{"formula": "MnTe2", "sg": "R-3m", "xc": "r2SCAN+rVV10", "colour parameter L*": 73, "CIELAB a* (+ red, − green)": -3, "CIE b*": 3, "chroma (C*_ab)": 4}
{"formula": "triclinic CdSnGeAsP", "sg": "P1, #1", "xc": "r2SCAN", "principal component of the electric field gradient at the cadmium site [×10²¹ V/m²]": 10.1, "η_Q(Cd)": 0.44, "principal component of the electric field gradient at the tin site [×10²¹ V/m²]": -15.2, "η_Q(Sn)": 0.22, "principal component of the electric field gradient at the germanium site [×10²¹ V/m²]": -10.1, "η_Q(Ge)": 0.23}
{"formula": "PbFCl-type barium hydride bromide", "xc": "r2SCAN", "volume [Å³ per atom]": 25.5, "experiment": "volume = 25.30 Å³/atom (diffraction)"}
{"formula": "rhombohedral Ba2CoB6O12", "sg": "R-3, #148", "case": "(01-12) surface plane, O (out of BO) termination above Ba, B (out of BO) and O, from the bulk band edges", "xc": "r2SCAN+U", "surface electron affinity χ [eV]": 1.92}
{"formula": "L12 HfAl3", "sg": "Pm-3m", "case": "(110) surface, ending in half a plane of HfAl over 2 Al", "xc": "r2SCAN", "WF [eV]": 4.08}
{"formula": "CuPd(110) on PtCoO2(01−12) (delafossite structure)", "xc": "r2SCAN+rVV10", "work of separation [J/m^2]": 2.32, "adhesion work (no more than twice the surface energy of the metal) [J/m^2]": 2.32, "contact angle θ [deg]": 79, "film–substrate separation [Å]": 1.83}
{"formula": "orthorhombic CuCoPtS4", "sg": "Imma, #74", "xc": "r2SCAN + spin-orbit coupling", "remark": "The undoped crystal's own electrons and holes change the coefficient by 10 μV/K or more up to 10¹⁹ per cm³ at 600 K and up to 10²⁰ at 900 K, and the second set's often at heavier doping and lower temperature too. Those values, of which some even have their sign reversed, hang on the gap, and on giving electrons and holes the same relaxation time. r2SCAN usually makes a gap too narrow. HSE06 gives these bands a gap of 1.16 eV", "600 K intrinsic carrier concentration [cm⁻³]": 5.5e+17, "900 K intrinsic carrier concentration [cm⁻³]": 1e+19}
{"formula": "monoclinic Na2H2SSe", "sg": "Pm, #6", "xc": "PBEsol", "lowest zone-centre optic mode frequency (negative when imaginary) [cm⁻¹]": 59.95, "mean clamped-ion dielectric constant": 3.788, "directionally averaged long-wavelength refractive index": 1.946}
{"formula": "monoclinic RbCdPO4", "sg": "P2_1/m, #11", "xc": "HSE06", "calculated direct gap E_g^dir [eV]": 4.92, "calculated band gap with SOC [eV]": 4.82}
{"formula": "glassy B35H35N30 (1.638 g/cc)", "xc": "r2SCAN+rVV10", "remark": "a learned potential made the glass", "E-modulus [GPa]": 82.8, "average atomic coordination": 3.31, "mean nearest-neighbour bond distance [Å]": 1.487, "energy of formation [eV/atom]": -0.589, "hydrostatic pressure [GPa]": 0.43}
{"formula": "monoclinic NaCa2LaSe4", "sg": "P2/m, #10", "xc": "r2SCAN+rVV10", "ΔE_hull [meV/atom]": 21, "cohesive energy (E_coh) [eV/atom]": 4.73, "crystal density [g/cm^3]": 4.33}
{"formula": "monoclinic Na2LaPrS4", "sg": "P2/m, #10", "xc": "r2SCAN+rVV10", "ΔE(VB1–VB2) [eV]": 0.00}
{"formula": "orthorhombic AgMnSnS4", "sg": "Imma, #74", "xc": "r2SCAN", "ΔE_hull [meV/atom]": 0.0, "cohesive energy (E_coh) [eV/atom]": 3.61, "crystal density [g/cm^3]": 4.63, "SOC-corrected formation energy [eV/atom]": -0.582}
{"formula": "tetragonal Ba2RhIr3Sb4", "sg": "P-4m2, #115", "xc": "r2SCAN", "principal component of the electric field gradient at the barium site [×10²¹ V/m²]": 2.26, "η_Q(Ba)": 0.65, "magnitude of e²qQ/h at the Ba site [MHz]": 12.9, "Ba NQR frequency ν_NQR (highest line) [MHz]": 6.89, "η_Q(Rh)": 0.00}
{"formula": "cubic Mg6HfO8", "sg": "Fm-3m, #225", "xc": "HSE06", "calculated smallest direct gap [eV]": 6.224, "directionally averaged hole effective mass (harmonic mean) [m0]": 1.862, "G_H [GPa]": 97.37, "Hill-averaged Young's modulus [GPa]": 236.3, "C11 [GPa]": 227.7, "C12 [GPa]": 92.32}
{"formula": "monoclinic Al2Te5", "sg": "C2/m, #12", "case": "holes", "xc": "HSE06 + spin-orbit coupling", "maximum power factor divided by relaxation time at 300 K with a Seebeck coefficient magnitude of at least 100 μV/K [×10¹⁰ W/(m K² s)]": 13}
{"formula": "tetragonal ordered Mg0.5Zn0.5O", "sg": "I4_1/amd, #141", "case": "ε_[001] = -2.4%, uniaxial", "xc": "PBEsol", "lowest zone-centre optic mode frequency (negative when imaginary) [cm⁻¹]": 156.4, "lattice thermal conductivity (κ_xx + κ_yy + κ_zz)/3 at 300 K [W/(m·K)]": 15.91, "lattice thermal conductivity perpendicular to the c axis at 300 K [W/(m·K)]": 15.70, "lattice thermal conductivity parallel to c (300 K) [W/(m·K)]": 16.32, "average lattice thermal conductivity of the isotopically pure crystal at 300 K [W/(m·K)]": 16.12}
{"formula": "wurtzite-stannite copper zinc silicon sulfide", "case": "electrons", "xc": "HSE06 + spin-orbit coupling", "max. power factor/τ (T = 300 K) [×10¹⁰ W/(m K² s)]": 10, "max. power factor/τ (T = 600 K) [×10¹⁰ W/(m K² s)]": 31, "max. power factor/τ (T = 900 K) [×10¹⁰ W/(m K² s)]": 55}
{"formula": "monoclinic AlVO3", "sg": "P2_1/m, #11", "xc": "r2SCAN", "mean atomic spin moment of vanadium including its induced spin density [μ_B]": 1.9}
{"formula": "tetragonal La4Sn2C", "sg": "I4/mmm, #139", "xc": "r2SCAN", "5d-projected local density of states at the Fermi level per eV per lanthanum atom": 0.13, "4f-projected local density of states at the Fermi level per eV per lanthanum atom": 0.021, "5s-projected local density of states at the Fermi level per eV per tin atom": 0.001, "5p-projected local density of states at the Fermi level per eV per tin atom": 0.073, "2p-projected local density of states at the Fermi level per eV per carbon atom": 0.070}
{"formula": "Bi2Se3", "sg": "P21/m", "case": "(101) surface, ending in Bi2Se3 over Bi2Se3, from the bulk band edges", "xc": "r2SCAN+rVV10", "E_vac − E_VBM [eV]": 5.47}
{"formula": "rhombohedral ordered LiSn0.5Ge0.5Br3", "sg": "R3, #146", "xc": "r2SCAN+rVV10", "ΔE_hull [meV/atom]": 24, "cohesive energy (E_coh) [eV/atom]": 3.05, "crystal density [g/cm^3]": 4.01, "SOC-corrected formation energy [eV/atom]": -1.083}
{"formula": "Pt (110) on NdRhO3 (100)", "xc": "r2SCAN+rVV10", "remark": "this method failed a lab check: work of separation", "work of separation [J/m^2]": 2.68}
{"formula": "RhP3O9", "sg": "Cc", "xc": "r2SCAN shifted to the HSE06 gap", "E_onset (direct absorption, α = 1/μm) [eV]": 4.17, "calculated absorption onset energy minus bandgap [eV]": 0.07, "E_onset (direct absorption, α = 10/μm) [eV]": 4.37, "absorption coefficient at 589 nm from direct transitions [per μm]": 0.00, "ideal solar conversion efficiency of a 0.5 micron thick PV cell without phonon-assisted absorption [%]": 0.0}
{"formula": "Ag6ZnGa", "sg": "P-1", "xc": "r2SCAN", "average Bader volume of Ag [Å^3]": 18.3, "average Bader volume of Zn [Å^3]": 14.9, "average Bader volume of Ga [Å^3]": 16.4}
{"formula": "orthorhombic YIrGa2", "sg": "Cmcm, #63", "xc": "r2SCAN", "colour parameter L*": 78, "CIELAB a* (+ red, − green)": -1, "CIE b*": 8, "chroma (C*_ab)": 8}
{"formula": "rhombohedral Rb3NaCe3Se8", "sg": "R-3m, #166", "xc": "r2SCAN+rVV10", "average partial charge on rubidium by Bader partitioning [e]": 0.81, "average partial charge on sodium by Bader partitioning [e]": 0.85, "average partial charge on cerium by Bader partitioning [e]": 1.86, "average partial charge on selenium by Bader partitioning [e]": -1.10}
{"formula": "orthorhombic Rh3CoRu3Ti", "sg": "Pmm2, #25", "xc": "PET-OMat-S (machine-learned potential)", "G_H [GPa]": 110.2, "Hill-averaged Young's modulus [GPa]": 285.1, "maximum zone-centre phonon frequency ω_max of the modelled cell [cm⁻¹]": 241.0, "ΔH_mix relative to Rh3Co4Ti (Pmm2) and Rh3Ru4Ti (Pmm2) [meV/atom]": 31.06, "Hill-averaged Poisson ratio": 0.293, "longitudinal acoustic velocity (polycrystalline average) [km/s]": 5.883}
{"formula": "Sr2BiScO6", "sg": "P21/c", "case": "Zr on Sc's site, in the growth that favours it most", "xc": "r2SCAN with HSE06 band edges", "defect formation energy E^f for a mid-gap Fermi level [eV]": -0.25}
{"formula": "orthorhombic Mg2Pd5In", "sg": "Pbam, #55", "xc": "r2SCAN", "average Bader volume of Mg [Å^3]": 5.5, "average Bader volume of Pd [Å^3]": 19.8, "average Bader volume of In [Å^3]": 16.2}
{"formula": "ordered W0.5Mo0.5S1.5Se0.5", "case": "sheet", "xc": "evGW0@r2SCAN", "calculated electronic band gap [eV]": 2.74}
{"formula": "tetragonal SrCa2Mg", "sg": "P4mm, #99", "xc": "r2SCAN", "shortest Ca–Mg distance [Å]": 3.43, "shortest Sr–Mg distance [Å]": 3.64, "distance between nearest calcium atoms [Å]": 3.91}